First-principles data

vdW-DF3-opt2 gives sursassite Mn2Al3Si3O11(OH)3 a volume of 9.2 Å³ per atom. As measured, it has a volume of 9.33 Å³/atom (diffraction). r2SCAN0 gives Al2NP (space group #160) (at 7.5 GPa) a volume of 14.0 Å³ per atom. optB88-vdW gives Sn2SiGe3 (space group #156) a volume of 27.8 Å³ per atom. PET-OMAD-S (machine-learned potential) gives ZrVMo2N4 (space group #10) (P2/m order with 44% unlike pairs) a volume of 10.0 Å³ per atom. r2SCAN predicts that ZrNbCu2Ge4 (space group #99) has a volume of 15.8 Å³ per atom. r2SCAN predicts that Be2HfF8 (space group I41/acd) has a volume of 12.2 Å³ per atom. r2SCAN gives Mg6AgGa (space group #139) a volume of 20.5 Å³ per atom. Tersoff (force field) gives Ge3Si7 (space group Imm2) (+0.5% uniaxial strain along [010]) a volume of 20.8 Å³ per atom. PBEsol gives Cu2GePbP4 (space group #82) a volume of 20.1 Å³ per atom. r2SCAN gives Sn2OBrF (space group #67) a volume of 20.5 Å³ per atom. r2SCAN predicts that ordered Ga0.75Al0.25N (space group #8) has a volume of 11.2 Å³ per atom. r2SCAN+U+rVV10 gives Cs2AgVBr6 (space group #225) a volume of 31.0 Å³ per atom. r2SCAN+U gives CuHfF6 (space group #12) a volume of 15.6 Å³ per atom. r2SCAN gives RhPt8Ga6 (space group R-3) a volume of 15.7 Å³ per atom. r2SCAN gives Sr2ZnTeO6 (space group #12) a volume of 12.6 Å³ per atom. r2SCAN+U+rVV10 gives Ni3(AsO4)2 (space group Cmce) a volume of 10.4 Å³ per atom. Experiment gives it a volume of 10.51 Å³/atom (diffraction). r2SCAN gives V7Os (space group #139) a volume of 13.2 Å³ per atom. r2SCAN+D3(BJ) predicts that Ge4SF6 (space group #146) (at 4.5 GPa) has a volume of 15.1 Å³ per atom. r2SCAN gives Cu2CdSiTeS3 (space group #8) a volume of 21.1 Å³ per atom. SevenNet-0 (machine-learned potential) gives Y2Co5P2 (space group P4/mmm) (-3% biaxial strain in the (001) plane) a volume of 13.9 Å³ per atom. PET-OMat-S (machine-learned potential) predicts that ordered Ga0.2Al0.8N (space group #82) has a volume of 10.9 Å³ per atom. r2SCAN+rVV10 gives Y4SiTe2S (space group P2/m) a volume of 26.0 Å³ per atom. r2SCAN gives La2CuPtO6 (space group #12) a volume of 12.6 Å³ per atom. r2SCAN+rVV10 gives Na2TlSbCl6 (space group R3) a volume of 27.8 Å³ per atom.